DFT results

Measurements on Sr4Fe4O11 (Cmmm) find an ordered moment of 3.55 μB (orthorhombic oxygen-vacancy-ordered perovskite, powder, for Fe, neutron diffraction). r2SCAN meta-GGA gives Sr4Fe4O11 [Cmmm] a maximum magnetic moment on an individual atom of 3.44 μB, a magnetisation μ_0M of 0.00 T, a modulus of the electron spin polarization P(E_F) of 0.0 % and a ferromagnetic stabilization energy relative to the lowest competing magnetic order of -7 meV per magnetic atom.